Simulation summary

With DFT (r2SCAN), we obtain for intermetallic Ti2VPd [P4/mmm, #123] a net moment of 0.00 μB/atom.
Calculations on Rb3Na2AgF9 [C2/m] with DFT (r2SCAN) yield a mean Bader basin volume (Rb) of 24.9 Å³, a mean Bader basin volume (Na) of 7.6 Å³, a mean Bader basin volume (Ag) of 11.2 Å³ and a mean Bader basin volume (F) of 15.8 Å³.
With r2SCAN+rVV10, we obtain for Ag2 S3 Se1 Sn1 Sr1 [P1, #1] an elastic constant (C44) of 18.2 GPa, an elastic constant (C55) of 17.1 GPa, an elastic constant (C66) of 15.6 GPa, an elastic constant (C14) of -5.6 GPa, an elastic constant (C15) of 6.7 GPa and an elastic constant (C16) of -4.7 GPa.
Calculations on aluminum arsenite (AlAsO3) [R-3, #148] with r2SCAN+rVV10 yield a volume of 12.3 Å³/atom.
Calculations on the (111) surface of Ba2TmNbO6 [Fm-3m] (ending in half a plane of Tm over BaO3) with DFT (r2SCAN) (remark: 4f levels left out) yield an empty surface states below conduction bottom of 1.51 eV and a tensile surface stress averaged over directions of 0.0 N/m.
With DFT (r2SCAN), we obtain for Ag1 H2 In1 O8 P2 [P2_1/c, #14] a nearest neighbours (H–O) of 0.99 Å, a nearest neighbours (P–O) of 1.51 Å, a nearest neighbours (In–O) of 2.10 Å and a nearest neighbours (Ag–O) of 2.34 Å.
Calculations on HfTi4Rh5 [P4/mmm] with DFT (r2SCAN) yield a colour CIELAB (L*) of 72, a colour CIELAB (a*) of 5, a colour CIELAB (b*) of -2 and a colour CIELAB (C*) of 5.
With DFT (PBEsol), we obtain for intermetallic WAu3 [P4/nmm, #129] a calculated band gap of 0.00 eV.
Calculations on K2NaUBr8 [P2/m] with r2SCAN+U yield a volume of 39.6 Å³/atom.
With r2SCAN+rVV10, we obtain for I-42d AgGaTe2(110) on Fd-3m La2Zr2O7(110) a work of separation of 0.455 J/m², a shortest distance across of 1.85 Å and an interface dipole of 1.18 eV.
With DFT (r2SCAN), we obtain for NaSrScF6 [P-31c] an energy above hull of 33 meV/atom, a cohesive energy of 5.32 eV/atom and a density of 3.22 g/cm³.
Calculations on Eu1 Li1 P1 Se4 [Ama2, #40] with hybrid DFT (HSE06) yield a calculated band gap of 1.37 eV. In the lab, it shows an optical gap of 2.0 eV (at an unstated temperature).
Calculations on Eu3HgSTe3 [R3m] (+1% biaxial strain in the (11-20) plane) with DFT (r2SCAN) yield a net moment of 2.62 μB/atom.
With DFT (r2SCAN), we obtain for rocksalt potassium bromide a cohesive energy of 3.08 eV per atom. Measurements on KBr (Fm-3m) find a cohesive energy of 3.05 eV per atom.
With DFT (PBEsol), we obtain for Au2CuGa [Fm-3m] an energy of formation of -0.12 eV/atom.
Calculations on a K_Y center in cubic yttrium oxide (8a (0, 0, 0), allowed μ_i giving the lowest defect ΔH_f) with r2SCAN with HSE06 band edges (remark: further charges may be stable) yield a formation energy with Fermi level at valence band top (charge -1) of 5.08 eV and a formation energy with Fermi level at valence band top (charge -2) of 6.58 eV.